| crystal | space group | case | functional | volume [Å³/atom] | expt. |
|---|---|---|---|---|---|
| CsZr2(AsO4)3 | R-3c | - | HSE06 | 16.5 | - |
| Li3SbSe3S | Cm | - | BEEF-vdW | 24.9 | - |
| BaTi6O12 | C2/m | - | r2SCAN+U | 12.1 | - |
| MoB | I41/amd | +2% uniaxial strain along [001] | PET-OMat-S (machine-learned potential) | 10.5 | unstrained MoB (I41/amd): volume 10.23 Å³/atom (diffraction) |
| MnFe3Co3 | Fmm2 | uniaxial strain ε = +2.4% along [010] | r2SCAN | 11.8 | - |
| sulvanite-type Cu3NbTe4 | - | - | r2SCAN | 26.5 | - |
| Ca2Mg3Pt2In | Cm | - | r2SCAN | 22.6 | - |
| ThHBr2 | R3m | - | r2SCAN+rVV10 | 24.3 | - |
| RhGa2 | Fm-3m | - | rSCAN | 16.6 | - |
| Cd3HgZn2S6 | P3m1 | - | Stillinger-Weber (force field) | 23.0 | - |
| Mn2Mo3O8 | P63mc | - | LAK | 11.7 | volume 11.48 Å³/atom (293 K, diffraction) |
| TlAsTeO6 | P312 | - | r2SCAN | 15.5 | - |
| Ca2S3O3 | C2 | - | LDA | 16.3 | - |
| LiHSe (lithium hydrogen selenide) | Cc | uniaxial strain ε = +0.8% along [001] | PBEsol | 17.6 | - |
| Cu2HgSiSTe2Se | Cm | - | PET-OMat-S (machine-learned potential) | 25.1 | - |
| Ra2Cu2US5 | C2/m | - | r2SCAN | 24.5 | - |